First-principles data

* LuInS2 in R3m: r2SCAN lowest optical phonon at the zone centre (negative if imaginary) 33.99 cm⁻¹
* Sm2Ti2O5S2 in I4/mmm, vanadium dopant on a Ti site, growth conditions most conducive to defect formation: r2SCAN with HSE06 band edges formation energy with Fermi level at valence band top (charge 0) 0.51 eV, formation energy with Fermi level at valence band top (charge -1) 1.72 eV
* alpha-Si3N4 in P31c, Ca dopant on a Si site, growth environment most conducive to this defect, lattice site 6c (0.08, 0.51, 0): r2SCAN with HSE06 band edges formation energy with Fermi level in mid gap 4.14 eV
* CuGa(SO4)2 in C2/m: r2SCAN electrons per atom (filled shells, Cu 3d) 9.7, band centre from the valence band top (filled shells, Cu 3d) -0.47 eV, electrons per atom (filled shells, Ga 4s) 0.5, band centre from the valence band top (filled shells, Ga 4s) -11.56 eV, electrons per atom (filled shells, Ga 4p) 0.7, band centre from the valence band top (filled shells, Ga 4p) -8.67 eV
* Gd6FeBi2 in P-62m: r2SCAN+rVV10 electrons per atom (filled shells, Gd 5d) 2.2, band centre from the Fermi level (filled shells, Gd 5d) -1.76 eV, electrons per atom (filled shells, Gd 4f) 7.0, band centre from the Fermi level (filled shells, Gd 4f) -5.68 eV, electrons per atom (filled shells, Fe 3d) 6.6, band centre from the Fermi level (filled shells, Fe 3d) -2.64 eV
* GaAl2N3 in Imm2, under 20 GPa: r2SCAN lowest optical phonon at the zone centre (negative if imaginary) 219.6 cm⁻¹, mean electronic relative permittivity 4.447, long-wavelength refractive index (mean over directions) 2.109 [expt.: GaAl2N3 (alloy, P63mc): refractive index = 2.211 (film, along c, prism coupling at 632.8 nm)]
* Cu2MgSnTe4 in I-42m, Cu-on-Mg antisite defect: r2SCAN+rVV10 with HSE06 band edges unpaired electrons (charge 0) 1, unpaired electrons (charge -1) 0.00
* HfRhAl2 in Cmcm: r2SCAN electrons per atom (filled shells, Hf 5d) 2.9, band centre from the Fermi level (filled shells, Hf 5d) -2.30 eV, electrons per atom (filled shells, Rh 4d) 8.4, band centre from the Fermi level (filled shells, Rh 4d) -3.04 eV, electrons per atom (filled shells, Al 3p) 2.2, band centre from the Fermi level (filled shells, Al 3p) -3.22 eV
* BaYTe2 in R3m: r2SCAN+rVV10 unscreened plasma energy of free electrons 3.03 eV, least unscreened plasma energy over polarisations 2.20 eV, lowest plasmon 11.39 eV, interband onset 0.39 eV, sunlight absorbed by an opaque piece 69 %, daylight through a 10 nm film 83 %
* Sr5Pd2In in I4/mcm: r2SCAN interband ε2 (0.5 eV) 52, interband ε2 (0.75 eV) 33, interband ε2 (1 eV) 27, interband ε2 (1.25 eV) 24, interband ε2 (1.5 eV) 20, interband ε2 (2 eV) 13
* BaBi5 in Cmmm: r2SCAN+rVV10 field gradient Vzz (Ba) -4.12 ×10²¹ V/m², field gradient's asymmetry (Ba) 0.89, quadrupole coupling size (Ba) 23.5 MHz, highest NQR line (Ba) 13.2 MHz
* LiSc32N32 in P-43m, spin polarization neglected: r2SCAN energy of formation -2.11 eV per atom
* PrNdCo4 in Pmmm: r2SCAN volume 19.1 Å³ per atom
* Cs2BaCd2Se4 in C2/m, uniaxial strain ∥ [100]: +1.2%: r2SCAN lowest optical phonon at the zone centre (negative if imaginary) 34.88 cm⁻¹, mean electronic relative permittivity 4.506, long-wavelength refractive index (mean over directions) 2.123
* LaFe9Si4 in I4/mcm, Fe/Si site exchange, charge: 0: r2SCAN energy to exchange two nearby atoms 0.60 eV
* a-HfSiO4 covered by HfTi: r2SCAN (remark: a learned potential made the glass; this method failed a lab check: effective work function on HfO₂) effective work function 4.040 eV
* hexagonal Hf5Al3N(10-10) covered by B2 LiTl(110): r2SCAN+rVV10 work of separation 1.86 J/m², shortest distance across 2.64 Å, contact potential -1.10 eV
* K3Sc3ZrSe8 in R-3m: r2SCAN+rVV10 nearest neighbours (Sc–Se) 2.71 Å, nearest neighbours (Zr–Se) 2.71 Å, nearest neighbours (K–Se) 3.23 Å
* Ba(C2H2O4)(C2O4)·2H2O in C2/c: r2SCAN+rVV10 electrons per atom (filled shells, Ba 5p) 6.0, band centre from the valence band top (filled shells, Ba 5p) -9.96 eV, electrons per atom (filled shells, H 1s) 0.4, band centre from the valence band top (filled shells, H 1s) -6.87 eV, electrons per atom (filled shells, C 2p) 1.8, band centre from the valence band top (filled shells, C 2p) -6.20 eV
* Ho2(C2O4)(HPO3)2·4H2O in P-1: r2SCAN elastic constant (C11) 124 GPa, elastic constant (C12) 29.0 GPa, elastic constant (C13) 28.9 GPa, elastic constant (C22) 130 GPa, elastic constant (C23) 32.9 GPa, elastic constant (C33) 79.4 GPa
* La2RuIr3As4 in P-4m2: r2SCAN states at the Fermi level per eV per atom of its element (La 5d) 0.50, states at the Fermi level per eV per atom of its element (La 4f) 0.087, states at the Fermi level per eV per atom of its element (Ru 4d) 0.60, states at the Fermi level per eV per atom of its element (Ir 5d) 0.31, states at the Fermi level per eV per atom of its element (As 4s) 0.032, states at the Fermi level per eV per atom of its element (As 4p) 0.21
* matlockite-type BiOI: r2SCAN+rVV10 mean phonon frequency (Bi) 91 cm-1, mean phonon frequency (O) 352 cm-1, mean phonon frequency (I) 79 cm-1
* CaZrPbO5 in P-1: DD-RSH-CAM+SOC calculated band gap 4.09 eV
* Li2CdSn in Fm-3m: r2SCAN electron phonon coupling lambda 0.90, three lowest branches share of lambda 70 %, superconducting temperature 3.0 K, superconducting temperature anisotropic 3.2 K, superconducting temperature by McMillan's formula 3.5 K, superconducting temperature by Allen and Dynes formula 3.7 K